Calculated properties

formula; space group; case; measured; theory; remark; result
zinc-blende cadmium(II) selenide; #216; -; band gap 1.71 eV (zincblende); LDA; -; computed smallest direct gap 0.538 eV
cadmium(II) telluride; -; -; band gap 1.44 eV (298 K); HSE06; -; computed smallest direct gap 1.316 eV
LiMoBeB3; Pmm2; -; -; r2SCAN; -; "D_calc 4.44 g/cm^3; E_coh 5.07 eV/atom; DOS at E_F 0.282 per eV per atom"
CuAu-ordered GaAlN2; P-4m2; -; -; GW (G₀W₀@PBE); -; computed energy band gap 4.05 eV
ScBeSi (scandium beryllium silicide); #187; -; -; derived from the RPA on formation and cohesion (on PBEsol's orbitals); -; gravimetric heat of formation (RPA, exothermic positive) 2.122 kJ/g
BaCrS2 (barium chromium sulfide); #129; -; -; PBE; -; magnetic moment per atom 0.00 μB per atom
GaSeCl; #58; -; -; rev-vdW-DF2; -; magnetic moment per atom 0.00 μB per atom
Ca4MnS5; P4/nmm; -; -; r2SCAN; -; "site magnetic moment (max.) 3.90 μB; μ_0M_s 0.00 T; energy gain of the FM state over the most stable alternative spin configuration -570 meV per magnetic atom"
LaRh4In4; P4/nmm; -; -; r2SCAN; -; "D_calc 9.54 g/cm^3; E_coh 4.52 eV/atom; DOS at E_F 0.37 per eV per atom"
CaIrSi3 (calcium iridium silicide); #107; -; -; r2SCAN+rVV10; doubtful: it includes the strain energy of another functional's geometry; formation energy from the elements -0.67 eV/atom
SnN3 (tin nitride); #166; -; -; PET-OMAD-S (machine-learned potential); -; cell volume per atom 10.7 Å³ per atom
LuMn6Sn6; P6/mmm; -; -; r2SCAN; -; "D_calc 8.17 g/cm^3; decomposition energy ΔE_d (compound minus competing phases) 1 meV per atom; E_coh 3.49 eV/atom; DOS at E_F 0.51 per eV per atom"
TaMoCO; P3m1; -; -; PBEsol; -; "lowest optical-branch frequency at the BZ center (negative for an imaginary mode) 145.4 cm^-1; phonon-limited basal-plane resistivity at 300 K 49.42 μΩ cm; phonon-induced electrical resistivity in the c direction at 300 K 182.9 μΩ cm; electron-phonon coupling constant λ 1.385; average distance an electron travels between collisions at 300 K 1.887 nm"
intermetallic LaRh4Sn12; #204; -; -; LDA; -; computed energy band gap 0.00 eV
Ca2PbZr3N4; R-3m; -; -; r2SCAN; -; "D_calc 6.66 g/cm^3; E_coh 5.87 eV/atom; DOS at E_F 0.30 per eV per atom"
beta-PdZn; #123; -; volume 14.06 Å³/atom (diffraction); PBE; -; cell volume per atom 14.4 Å³ per atom
aluminum monophosphide; #216; lattice fixed to that of AlAs; unstrained AlP (zincblende, F-43m): band gap 2.45 eV (298 K, indirect); GW (G₀W₀@PBE); -; computed energy band gap 2.50 eV
wurtzite BP; P63mc; +2% biaxial strain in the (0001) plane; unstrained BP (F-43m): volume 11.77 Å³/atom (diffraction); PBE; -; cell volume per atom 12.2 Å³ per atom
K2Ag3BH4; P3; -; -; r2SCAN+rVV10; -; "minimum plasma energy over polarizations 0.50 eV; integrated solar absorptance A_sol of an optically flat surface 37 %; Q_LSP (−ε′/ε″) at 633 nm 4.29; reflectance (633 nm) 67 %; luminous transmittance in daylight (10 nm film) 91 %; reflectance contrast between polarisations at 633 nm 76 points"
NbVO3(OH); #1; -; -; r2SCAN+rVV10; -; "site magnetic moment (max.) 1.93 μB; μ_0M_s 0.00 T; energy gain of the FM state over the most stable alternative spin configuration -7 meV per magnetic atom"
Cu2ZrBr6 (copper zirconium bromide); #147; -; -; r2SCAN+rVV10 with independent particles and HSE06's gap, where absorption reaches 1 per μm; by direct transitions alone, 0.22 eV above the indirect gap; photon energy at α = 1 × 10⁴ cm⁻¹ 2.76 eV
Ba2NiSi2 (barium nickel silicide); #63; -; -; r2SCAN; -; magnetic moment per atom 0.00 μB per atom
WGeSi; #129; -; -; r2SCAN; -; formation energy from the elements -0.14 eV/atom
α-quartz beryllium difluoride; -; -; -; r2SCAN; -; ε_inf 1.83
ordered Ta0.25Nb0.75; #123; -; -; PBEsol; -; cell volume per atom 17.6 Å³ per atom
NaMgH3; R-3c; -; NaMgH3 (Pnma): volume 11.38 Å³/atom (diffraction); r2SCAN; -; cell volume per atom 11.0 Å³ per atom
intermetallic LiCaCd; #62; wavelength: 350, thickness: 10; -; PBEsol, for the best-conducting or the mean polarisation; above a zero of ε1 at 3.44 eV that is too damped to count; lowest plasmon energy (best-conducting or mean polarization) 8.23 eV
uranyl metaborate; #15; (001) facet; -; HSE06, with the vacuum from r2SCAN+rVV10; -; "surface ionisation energy calculated with HSE06 9.24 eV; depth of the HSE06 conduction band edge below the vacuum level at the most stable surface 4.32 eV"
intermetallic Sc2MnCo3; #166; -; -; r2SCAN; -; "D_calc 6.18 g/cm^3; E_coh 4.52 eV/atom; DOS at E_F 0.68 per eV per atom"
B20 PdAl; -; -; -; EAM (force field); -; cell volume per atom 16.1 Å³ per atom
LiYSe2 (lithium yttrium selenide); #8; -; -; an independent-particle absorption spectrum (r2SCAN+rVV10, shifted to HSE06's gap); -; "high-frequency dielectric constant ε_∞ in the independent-particle approximation 6.15; long-wavelength birefringence in the independent-particle approximation 0.063; static refractive index in the independent-particle approximation 2.48; polarization anisotropy of the absorption onset 0.40 eV; computed offset of the absorption edge above E_g 1.35 eV"
LiC (lithium carbide); #71; at 8 GPa; LiC (Immm) at ambient pressure: volume 11.99 Å³/atom (diffraction); PET-OMat-S+D3(BJ) (machine-learned potential); -; cell volume per atom 9.7 Å³ per atom